Task: estimate the DFT (r2SCAN) result for tetragonal In2S3 (remark: without LO-TO splitting).
Answer: highest phonon wavenumber at q = 0 (without LO–TO splitting) 364 cm-1
In experiments on it, the highest zone-centre phonon is 368 cm⁻¹ (beta, 300 K, Raman).

Q: What does DFT (r2SCAN) give for CaRuO4 (calcium ruthenium oxide) in P-1?
A: The volume is 13.9 Å³/atom.

Task: estimate the r2SCAN+D3(BJ) result for HfGeO4 in I41/amd.
Answer: average high-frequency dielectric constant 3.990, long-wavelength index of refraction (isotropic average) 1.998 and optical birefringence (extraordinary minus ordinary) 0.102

Q: What does DFT (r2SCAN) give for Cr5B3 (chromium boride) in I4/mcm?
A: The interband imaginary permittivity ε″ at 3 eV is 20 and the interband imaginary permittivity ε″ at 5 eV is 12.

Task: estimate the r2SCAN+rVV10 result for a trigonal SiO2(01-11)/cubic InP(110) stack.
Answer: d_min (film–substrate) 1.68 Å

Q: What does hybrid DFT (HSE06) give for NOTa in I41md?
A: The computed E_g^dir is 3.06 eV.
When NOTa (C2/m) is measured, the smallest direct gap is 2.59 eV (powder, optical).

Task: estimate the r2SCAN + spin-orbit coupling result for CuInV4S8 (copper indium vanadium sulfide) in I-4m2.
Answer: μ_orb of V (spins ∥ c) -0.026 μB and m_orb(V) for M ∥ a -0.020 μB

Q: What does DFT (r2SCAN) give for the (001) surface of kyanite (Al2SiO5) in P-1?
A: The surface energy per unit area is 1.22 J m-2.

Q: What does r2SCAN+U give for Co2GeO3 in P-1?
A: The Co-projected mean phonon frequency is 191 cm-1, the Ge-projected mean phonon frequency is 210 cm-1 and the O-projected mean phonon frequency is 413 cm-1.

Task: estimate the DFT (r2SCAN) result for Sr5GeAs2 in P21/c.
Answer: magnetic moment 0.00 Bohr magnetons per atom

Task: estimate the DFT (r2SCAN) result for IrGa2Sn in Cmcm.
Answer: average interband ε₂ between 800 and 2500 nm 30

Q: What does r2SCAN+U give for Ba3Fe2ScO9 (barium iron scandium oxide) in P-3m1?
A: The volume is 12.8 Å³/atom.

Q: What does r2SCAN+rVV10 with HSE06 band edges give for the point defect N_Te in CuHg2AlTe4 (copper mercury aluminum telluride) in Pmn21 (Wyck. 2a, frac. coords. 0 0.14 0.65, most defect-favoring growth limit)?
A: The defect formation enthalpy with the Fermi energy at midgap is 3.66 eV.

Task: estimate the r2SCAN+rVV10 result for Tl3BiPu2Te6 in C2/m.
Answer: E_form -0.81 eV per atom

Task: estimate the r2SCAN+rVV10 result for a tetragonal Cs2HgO2(101)/orthorhombic SnS(100) stack.
Answer: ideal work of separation (W_sep) 0.37 J m-2, d_min (film–substrate) 2.14 Å and interface dipole potential -2.34 eV

Q: What does DFT (r2SCAN) give for Zr3Ti2TaN6 (zirconium titanium tantalum nitride) in C2/m?
A: The magnitude of the Ta quadrupole coupling constant is 121 MHz and the maximum tantalum nuclear quadrupole resonance (NQR) frequency is 25.4 MHz.

Task: estimate the WC result for the Au-In-Sn compound AuInSn4 in I-4m2 (constrained to the AuAgSn4 lattice).
Answer: near-Fermi-level density of states (DOS, window half-width ≈ 0.2 eV) 0.518 states/eV per atom

Q: What does DFT (r2SCAN) give for Ag3C6CdKN6 in P312?
A: The shortest C–N distance is 1.16 Å, the shortest Ag–C distance is 2.04 Å, the shortest Cd–N distance is 2.33 Å and the shortest K–N distance is 2.86 Å.

Q: What does r2SCAN + spin-orbit coupling give for the Sc-Mg-Co compound Sc3MgCo2 in P4/mmm?
A: The μ_orb of Co (spins ∥ c) is 0.041 μB and the m_orb(Co) for M ∥ a is 0.042 μB.

Q: What does r2SCAN+rVV10 give for P6222 NbSi2(0001) on Fm-3m Cs2TeCl6(111)?
A: The d_min (film–substrate) is 2.39 Å and the interface dipole potential is -0.16 eV.

Task: estimate the r2SCAN+U result for ilmenite-type MnNiO3.
Answer: electric field gradient V_zz at Ni 0.48 ×10²¹ V/m², η of the EFG at Ni 0.00, magnitude of the Ni quadrupole coupling constant 1.88 MHz, maximum nickel nuclear quadrupole resonance (NQR) frequency 0.939 MHz, electric field gradient V_zz at Mn 0.81 ×10²¹ V/m² and η of the EFG at Mn 0.00

Q: What does DFT (r2SCAN) give for ScNbC (scandium niobium carbide) in Pmmn?
A: The ω_p is 3.18 eV, the square root of the mean-square Fermi velocity is 4.56 ×10⁵ m/s, the product of electrical resistivity ρ and carrier mean free path λ is 23.6 ×10⁻¹⁶ Ω m², the minimum plasma energy ħω_p is 1.65 eV, the largest principal plasma frequency is 4.28 eV and the electrical resistivity times electron mean free path (ρ·λ) for transport along the best axis is 12.5 ×10⁻¹⁶ Ω m².

Task: estimate the DFT (PBEsol) result for B6P3BiSb2 in P3m1.
Answer: bulk modulus B_0 123 GPa

Q: What does r2SCAN+U+rVV10 give for FeBr2 (iron bromide) in C2/m (remark: without LO-TO splitting)?
A: The highest phonon wavenumber at q = 0 (without LO–TO splitting) is 220 cm-1.

Q: What does r2SCAN with HSE06 band edges give for the point defect Li_Mg in zinc-blende MgS?
A: The PL FWHM (300 K, electron capture, initial charge 0) is 0.53 eV.

Q: What does DFT (r2SCAN) give for the Sr-Ca-Zn compound Sr2CaZn in P4/mmm?
A: The electric field gradient V_zz at Sr is -0.09 ×10²¹ V/m², the η of the EFG at Sr is 0.00, the magnitude of the Sr quadrupole coupling constant is 0.664 MHz, the maximum strontium nuclear quadrupole resonance (NQR) frequency is 0.111 MHz, the electric field gradient V_zz at Ca is -0.15 ×10²¹ V/m² and the η of the EFG at Ca is 0.00.

Q: What does r2SCAN+rVV10 with HSE06 band edges give for the hexagonal V2AlC(0001)/PbFCl-type NdSF(001) contact (remark: this method failed a lab check: a barrier's change between two metals on one substrate; 4f levels left out)?
A: The n-type Schottky barrier height is -0.25 eV and the p-type Schottky barrier height is 2.30 eV.

Q: What does r2SCAN+rVV10 give for the Gd-Bi compound Gd5Bi3 in Pnma?
A: The shortest Gd–Bi distance is 3.10 Å.

Q: What does r2SCAN+rVV10 give for amorphous Hf51La37Zr12 oxynitride with 46% N (remark: a learned potential made the glass; this method failed its lab check; its conductivities tend to be low)?
A: The thermal conductivity at 100 K from Allen-Feldman theory is 0.404 W/(m K), the thermal conductivity at 150 K from Allen-Feldman theory is 0.532 W/(m K), the thermal conductivity at 200 K from Allen-Feldman theory is 0.626 W/(m K), the thermal conductivity at 250 K from Allen-Feldman theory is 0.693 W/(m K), the thermal conductivity at 400 K from Allen-Feldman theory is 0.797 W/(m K) and the thermal conductivity at 500 K from Allen-Feldman theory is 0.829 W/(m K).

Task: estimate the r2SCAN+U result for Ca2V3O8 (calcium vanadium oxide) in P63.
Answer: electron DOS effective mass 14 m_0, N_C (300 K) 1.2e+21 cm^-3, splitting between the lowest CB and the next like-spin CB 0.00 eV, effective mass of holes 8.8 m_0, density-of-states mass m_d* for holes 9.9 m_0 and 300 K effective density of valence-band states N_V 7.8e+20 cm^-3

Task: estimate the DFT (r2SCAN) result for the V-Ir-Pd compound V2Ir2Pd in P4/mbm.
Answer: reflectance (λ = 450 nm) 59 %, reflectance (λ = 550 nm) 58 %, reflectance (λ = 633 nm) 59 % and reflectance (λ = 650 nm) 59 %

Q: What does r2SCAN+rVV10 give for NaBiCl4 (sodium bismuth chloride) in C2/c?
A: The electron DOS effective mass is 4.4 m_0, the N_C (300 K) is 2.3e+20 cm^-3, the energy separation to the next conduction band is 0.04 eV, the effective mass of holes is 4.1 m_0, the density-of-states mass m_d* for holes is 6.6 m_0 and the 300 K effective density of valence-band states N_V is 4.3e+20 cm^-3.